DFT results

Within r²SCAN, hexagonal Ir6LaSn4 (P-6m2) is found to have a theoretical band gap of 0.0 eV. Within r²SCAN, tetragonal HfNb2Re3 (P4/mmm) is found to have a colour CIELAB (L*) of 80, a colour CIELAB (a*) of -1, a colour CIELAB (b*) of 4 and a colour CIELAB (C*) of 4. Within r²SCAN, VMnSb (F-43m) is found to have a mean Bader basin volume (V) of 13.8 Å³, a mean Bader basin volume (Mn) of 14.5 Å³ and a mean Bader basin volume (Sb) of 28.2 Å³. Within r²SCAN, a dilute Ni solute in Mo3Co2N (P4132) (remark: it replaces Co) is found to have a heat of solution at saturation of -0.11 eV, a change of volume of -0.2 Å³ per solute atom and a solute moment of 0.1 μB. Within r2SCAN+rVV10 with HSE06 band edges, CaSO4(010) grown on Ag2BaSnS4(001) is found to have a valence offset (film less substrate) of -3.58 eV and a conduction offset (film less substrate) of 3.32 eV. rhombohedral LaMgPd2 (R-3m) was studied in PET-MAD-S 1.6 (machine-learned potential), where its formation energy equals -0.8 eV per atom. I41/a AgTcO4(001) on Fm-3m BaSe(100) was studied in r2SCAN+rVV10, where its work of separation equals 0.601 J/m², its shortest distance across equals 2.55 Å and its interface dipole equals 1.26 eV. rock-salt zirconium mononitride was studied in r²SCAN, where its bulk modulus equals 264 GPa. Experimentally, it has a bulk modulus of 216 GPa (single crystal, from measured single-crystal elastic constants). Within r2SCAN+rVV10, Pt(001) on GeO2(110) (rutile structure) (remark: this method failed a lab check: a work of adhesion's change between two substrates) is found to have a work of separation of 1.36 J/m², a work of adhesion (at most twice the metal's surface energy) of 1.36 J/m² and a contact angle of 117 degrees. Within r2SCAN+rVV10, tetragonal Br5Cs2IPa (I4mm) is found to have an electron effective mass of 21.00 electron masses. Within r2SCAN+rVV10, orthorhombic CsEuHgSe3 (Cmcm) is found to have a formation energy of -1.3 eV per atom. Within PET-OMat-S+D3(BJ) (machine-learned potential), triclinic AlBr2Cl4Lu (P1) is found to have a formation energy of -2.0 eV per atom. 1L-WSSe/1L-WSe2 was studied in r2SCAN+rVV10 with HSE06 band edges (remark: this method failed a lab check: barrier for holes), where its hole barrier from the lower sheet into the upper equals -0.011 eV. A (100)-oriented surface of thiospinel CuIr2S4 (outermost layer half a plane of Cu, subsurface 2 S) was studied in r²SCAN, where its mean surface energy equals 0.91 J/m² and its mean tensile surface stress averaged over directions equals -0.7 N/m. Within r2SCAN+rVV10, an InNbO4(010)/CuInSe2(101) junction, fit 2 is found to have a work of separation of 0.624 J/m², a shortest distance across of 1.97 Å and an interface dipole of 0.0663 eV. tetragonal As3Pt4SbSr2 (P-4m2) was studied in r²SCAN, where its permittivity at 633 nm (ε1) equals -3.0 and its permittivity at 633 nm (ε2) equals 11.